Calculated properties

La3ScSe6 (space group Pnnm)
functional: r2SCAN+rVV10
energy above the convex hull: 0.0 meV/atom
cohesive energy: 5.59 eV per atom
crystallographic density Dx: 5.89 g/cc

Sr2AlNbO6 (space group Fm-3m), F on O's site, in the growth that favours it most
functional: r2SCAN with HSE06 band edges
remark: further charges may be stable
formation energy (EF = Eg/2): -0.42 eV

Bi3InMo2O12 (space group C2/c), In on Bi's site, site 4e at 0 0.16 0.25, in the growth that favours it most
functional: r2SCAN with HSE06 band edges
formation energy (charge -1, Fermi level at VBM): 4.27 eV
formation energy (charge -2, Fermi level at VBM): 7.59 eV

Fe3Co4 (space group R-3m)
functional: r2SCAN meta-GGA
absorption cross section per unit volume of a small sphere in water from 400 to 700 nm: 14 μm²/μm³
absorption cross section per unit volume of a small sphere in water from 700 to 1350 nm: 6.4 μm²/μm³

K5CdF8 (space group I-4)
functional: HSE06 hybrid DFT
calculated spin-resolved band gap (one channel): 7.32 eV

HfTa2SiC4 (space group P3m1), on the lattice of HfTi2SiC4
functional: r2SCAN-L
calculated band-gap energy: 0.00 eV

BN (space group Fmm2)
functional: r2SCAN+rVV10
volume: 8.9 Å³/atom
measured: BN (F-43m): volume 5.91 Å³/atom (diffraction)

In2AsP (space group P3m1)
functional: HSE06 hybrid DFT
calculated minimum direct energy gap: 0.88 eV

Ru2TiGe (space group P63/mmc)
functional: r2SCAN+rVV10
calculated band-gap energy: 0.00 eV

Zn5Se4S (space group P3m1)
functional: r2SCAN + spin-orbit coupling
intrinsic σ/τ at 900 K: 4.3e-05 ×10¹⁸ per Ω m s

Ta5Ru3 (space group Cmmm)
functional: r2SCAN meta-GGA
real part of the dielectric function at 633 nm: 3.7
imaginary part of the dielectric constant at a wavelength of 633 nm: 40

Ca3Pt8Au (space group R3m)
functional: r2SCAN meta-GGA
remark: metallic, and in good metals electrons carry most of the heat
bulk/shear modulus ratio: 2.39
longitudinal speed of sound: 4.13 km s⁻¹
speed of sound (transverse waves): 2.14 km s⁻¹
average speed of sound: 2.40 km s⁻¹
θD: 271 K
minimum lattice thermal conductivity: 0.68 W/(m K)

HfZrS2Se2 (space group Cm), uniaxially strained by +3% along [010]
functional: optB88-vdW
lowest optical phonon frequency at Γ (imaginary shown as negative): 60.21 cm⁻¹

RhGe13Si17P (space group Pm)
functional: r2SCAN meta-GGA
avg. Bader vol. (Rh): 23.0 Å³
avg. Bader vol. (Ge): 22.7 Å³
avg. Bader vol. (Si): 19.5 Å³
avg. Bader vol. (P): 20.8 Å³

paramontroseite VO2 (space group Pnma), -1% equibiaxial strain in (001)
functional: DFT-LDA
DOS within ~0.4 eV of EF: 0.511 states/eV per atom
degree of spin polarisation around EF: 81.18 %
largest local spin magnetic moment μ_spin: 1.110 μB

MgAl3 (space group P3m1), (10-10) facet
functional: r2SCAN meta-GGA
surface formation energy: 0.82 J/m²

K6ZnS4 (space group P63mc)
functional: r2SCAN+rVV10
ΔEf: -1.29 eV per atom

Dy2Fe14Al3 (space group R-3m)
functional: r2SCAN meta-GGA
principal EFG component Vzz at the Al site: 2.22 ×10²¹ V/m²
electric field gradient asymmetry η at the aluminum nucleus: 0.93
magnitude of CQ(Al): 7.86 MHz
highest nuclear quadrupole resonance frequency of aluminum: 2.10 MHz

ScAlTeO6 (space group P-31c), T/K = 300
functional: r2SCAN meta-GGA
κL along a in a single 100 nm grain: 8.9 W/(m K)
b-axis lattice thermal conductivity of a single 100 nm grain: 8.9 W/(m K)
intragrain lattice thermal conductivity along c for a grain size of 100 nm: 6.5 W/(m K)

film of tetragonal TiGa3(101) on hexagonal ZnS(10-10) [4H polytype]
functional: r2SCAN+rVV10
shortest nearest-neighbor distance across the interface: 2.35 Å
interfacial dipole energy: -0.578 eV

Mg3Cu4Ge2 (space group P-62m)
functional: r2SCAN meta-GGA
avg. Bader charge (Mg): 1.60 e
avg. Bader charge (Cu): -0.46 e
avg. Bader charge (Ge): -1.49 e

LiAl2Br8 (space group C2/m)
functional: r2SCAN+rVV10
electron occupation of the 3p subshell per aluminum atom: 1.6
electron occupation of the 4p subshell per bromine atom: 5.3
Br 4p-band center vs. EF (occupied states): -1.45 eV

GeBiTe3 (space group R-3)
functional: rVV10
lowest optical phonon frequency at Γ (imaginary shown as negative): 27.23 cm⁻¹

Mg2C3 (space group C2/m)
functional: r2SCAN meta-GGA
ΔEf: 0.12 eV per atom
measured: Mg2C3 (Pnnm): formation enthalpy 79.5 kJ/mol (298 K)